Simulation summary

Ag1 La2 Ru1 (P2$_{1}$/m)
functional: vdW-DF-C09
ΔE$_{f}$: -0.24 eV/atom

Ca1 Mn3 O15 Si5 Zn1 (P-1)
functional: r2SCAN+U
conduction-band density-of-states effective mass: 0.45 m₀
conduction-band effective DOS at 300 K: 7.6e+18 cm^-3
gap to the next-higher conduction band in the same spin channel: 1.29 eV
m$_{h}$*: 5.3 m₀
DOS effective mass m*$_{DOS}$ (holes): 7.7 m₀
VB effective density of states at 300 K: 5.3e+20 cm^-3

Ag2 Au9 Mg1 (P4/mmm)
functional: DFT-r2SCAN
total DOS at the Fermi energy calculated with SOC: 0.28 per eV per atom

F7 Sn1 Tl1 (P2$_{1}$/c)
functional: DFT-r2SCAN
distance to the convex hull: 0.0 meV atom⁻¹
energy of cohesion: 3.66 eV/atom
D$_{calc}$: 6.01 g/cm^3
ΔH$_{f}$ (incl. SOC): -2.366 eV/atom

CsTl2AgTe2 (Pmc21)
functional: r2SCAN+rVV10
normalized first moment of the occupied Ag 4d projected density of states about the VBM: -3.88 eV
electron occupation of the 5s subshell per tellurium atom: 1.8
normalized first moment of the occupied Te 5s projected density of states about the VBM: -10.26 eV
electron occupation of the 5p subshell per tellurium atom: 4.7
normalized first moment of the occupied Te 5p projected density of states about the VBM: -1.45 eV

B3 N2 P1 (I-4m2), +3% uniaxial strain along [100]
functional: GFN1-xTB (tight binding)
lowest Γ-point phonon frequency excluding acoustic modes (imaginary reported as negative): 326.5 cm-1

YSi2 (P6/mmm)
functional: vdW-DF3-opt2
cell volume per atom: 18.9 Å^3/atom
expt.: volume = 17.71 Å³/atom (diffraction)

Ge1 La6 S5 (C2/m)
functional: r2SCAN+rVV10
real part of the dielectric constant at a wavelength of 633 nm: 1.0
imaginary permittivity ε″ at 633 nm: 5.8

α-lithium nitride
functional: optB86b-vdW
ΔE$_{f}$: -0.46 eV/atom
expt.: formation enthalpy = -164.56 kJ/mol (298 K)

Rb2Y2TiSe6 (C2/m)
functional: r2SCAN+rVV10
V$_{zz}$ at the Rb nucleus: -5.33 ×10²¹ V/m²
EFG asymmetry parameter η at the Rb site: 0.27
unsigned quadrupole coupling constant (QCC) of Rb: 17.2 MHz
highest pure quadrupole resonance frequency of rubidium: 8.71 MHz
V$_{zz}$ at the Y nucleus: 1.05 ×10²¹ V/m²
EFG asymmetry parameter η at the Y site: 0.17

rutile tin dioxide (P4$_{2}$/mnm), mobile holes (h⁺)
functional: r2SCAN with spin–orbit coupling
S (300 K, doping 1e+18 cm⁻³): 546 uV/K
S (300 K, doping 1e+19 cm⁻³): 349 uV/K
S (300 K, doping 1e+20 cm⁻³): 166 uV/K
S (300 K, doping 1e+21 cm⁻³): 51 uV/K

Sc$_{2}$Se$_{3}$ (scandium(III) selenide) (R-3m)
functional: rVV10
electron effective mass m*: 0.63 m₀

La2 O5 Te1 (P2$_{1}$/c)
functional: DFT-r2SCAN
bulk modulus B$_{0}$: 99 GPa

Ag2TeF6 (P42/mnm)
functional: DFT-r2SCAN
remark: has imaginary modes
largest imaginary phonon frequency: -151 cm-1
phonon cutoff frequency: 495 cm-1

Y2Co4InGe3 (P-4m2)
functional: DFT-r2SCAN
cell volume per atom: 16.6 Å^3/atom

C$_{8}$H$_{13}$NO$_{7}$ (P-1)
functional: r2SCAN+rVV10 shifted to the HSE06 gap
photon energy at which the direct absorption coefficient reaches 1 μm⁻¹: 4.85 eV
calculated absorption onset relative to the band gap: 0.52 eV
photon energy at which the direct absorption coefficient reaches 10 μm⁻¹: 5.38 eV
direct-transition absorption coefficient α(589 nm): 0.00 per μm
ideal solar cell efficiency for a 0.5 μm thick absorber with direct absorption only: 0.0 %

Ge1 Hg1 Na2 O4 (Pmn2$_{1}$)
functional: DFT-r2SCAN
calculated smallest direct band-gap energy E$_{g}$,dir: 1.78 eV
calculated band-gap energy (incl. SOC): 1.73 eV

Sn$_{3}$F$_{8}$ (tritin octafluoride) (P2$_{1}$/c), H$_{\mathrm{i}}$
functional: r2SCAN+rVV10 with HSE06 band edges
(+1/-1) charge transition level above the VBM: 2.49 eV
(+1/-1) charge transition level below the CBM: 2.01 eV

Ba1 Mg1 O7 Si2 Sr1 (P2$_{1}$), P$_{\mathrm{Si}}$, site 2a at 0.44 0.47 0.6, in the growth that favours it most
functional: r2SCAN with HSE06 band edges
defect formation enthalpy with the Fermi energy at midgap: -0.07 eV

P6/mmm SrAg5(10-10) on P21212 As2SO6(001)
functional: r2SCAN+rVV10
shortest distance across the interface: 2.50 Å
interface dipole: -1.02 eV

RbNiBr$_{3}$ (rubidium nickel tribromide) (P6$_{3}$/mmc), (11-20) slab, terminated by half a plane of RbNiBr over Br, from the bulk band edges
functional: r2SCAN+U+rVV10
conduction band minimum below the vacuum level: 3.33 eV

C$_{4}$H$_{4}$Cl$_{2}$HgN$_{2}$O (P2$_{1}$/c), at 4.5 GPa
functional: rVV10
cell volume per atom: 11.3 Å^3/atom
expt.: C4H4Cl2HgN2O (P21/c) at ambient pressure: volume = 13.60 Å³/atom (295 K, diffraction)

Cd5 Mg3 Te8 (Pm), V$_{\mathrm{Mg}}^{×}$ (site 1 of 3), 32-atom cell
functional: DFT-r2SCAN
calculated largest spacing between adjacent energy levels near the Fermi level: 1.319 eV
calculated gap between the highest occupied and lowest unoccupied levels: 0.000 eV

Zr2PdPtAl2 (P-6m2)
functional: DFT-r2SCAN
intraband plasma frequency: 5.07 eV
RMS Fermi velocity: 5.47 ×10⁵ m/s
ρλ: 10.8 ×10⁻¹⁶ Ω m²
lowest plasma frequency ω$_{p}$: 3.34 eV
largest principal value of ω$_{p}$: 7.40 eV
resistivity scaling figure of merit ρλ for the best axis: 5.26 ×10⁻¹⁶ Ω m²

Cu2 Hf1 In2 Ni2 Ti1 (P-4m2), Sn$_{\mathrm{In}}$ (site 1 of 2), 1 in 8
functional: DFT (LDA)
remark: doubtful: it includes the strain energy of another functional's geometry
ΔE$_{sub}$: -0.29 eV

Ge1 La6 Sb5 (C2/m)
functional: r2SCAN+rVV10
density of states at the Fermi level: 0.53 per eV per atom

F6 Fe1 Ga1 Rb1 (P312)
functional: MACE-MPA-0 (machine-learned potential)
cell volume per atom: 17.5 Å^3/atom

Bi1 O6 Sb1 Sr2 (C2/m), mobile holes (h⁺)
functional: HSE06 with spin–orbit coupling
S (900 K, doping 1e+18 cm⁻³): 725 uV/K
S (900 K, doping 1e+19 cm⁻³): 526 uV/K
S (900 K, doping 1e+20 cm⁻³): 329 uV/K
S (900 K, doping 1e+21 cm⁻³): 139 uV/K

Ba6 Br5 Ga1 (C2/m)
functional: r2SCAN+rVV10
average QTAIM charge of Ba: 1.19 e
average QTAIM charge of Ga: -2.26 e
average QTAIM charge of Br: -0.98 e

SrLa2MgRu (P4/mmm)
functional: DFT-r2SCAN
L* value: 78
color coordinate a*: 2
b* (CIELAB color): 7
C* (CIELAB color): 7

Co1 La2 Ru1 Si2 (P-4m2)
functional: DFT-r2SCAN
bulk modulus B$_{0}$: 62 GPa

Mg7 Sr1 Zn5 (Imm2)
functional: DFT-r2SCAN
second-order elastic constant C$_{11}$: 86.7 GPa
second-order elastic constant C$_{12}$: 31.1 GPa
second-order elastic constant C$_{13}$: 27.7 GPa
second-order elastic constant C$_{22}$: 102 GPa
second-order elastic constant C$_{23}$: 14.8 GPa
second-order elastic constant C$_{33}$: 106 GPa